CdI2-type SiS2 in P-3m1 / r2SCAN+D3(BJ) / mean atomic volume: 18.1 Å3/atom [experiment: SiS2 (I-42d): volume = 21.34 Å³/atom (diffraction)]
Sr3Ca3CoCu2Al3 in Cm / r2SCAN+rVV10 / mean atomic volume: 30.4 Å3/atom
InSe on MgPSe3 / r2SCAN+rVV10 with HSE06 band edges (remark: this method failed a lab check: barrier for holes) / valence band step from the top layer to the bottom layer: -0.145 eV
Be3Cd2Zn2S7 in R3m / r2SCAN / hole effective mass (harmonic mean over directions): 0.770 m0
ThCoC2 in Amm2 / r2SCAN / 2p orbital population per C atom (occupied states): 3.1 / band center ε_2p − E_F of occupied C states: -5.18 eV
Ir2InB in Cmcm / PBEsol (remark: doubtful: the average over energy may be far from the value at the Fermi level itself, and can even change the other way) / density of electronic states g(E) within roughly 0.2 eV on either side of the Fermi level: 0.312 states/eV per atom
Mg3Pd5 in Pbam / r2SCAN / mean atomic volume: 15.4 Å3/atom
Li2SnSe3 in Cc, V_Se, 4a site at (0.12, 0.1, 0.37) / DD-RSH-CAM (remark: further charges may be stable) / (+1/+2) CTL above the VBM: 0.73 eV / (+1/+2) CTL below the CBM: 2.15 eV / (0/+1) CTL above the VBM: 0.98 eV / (0/+1) CTL below the CBM: 1.90 eV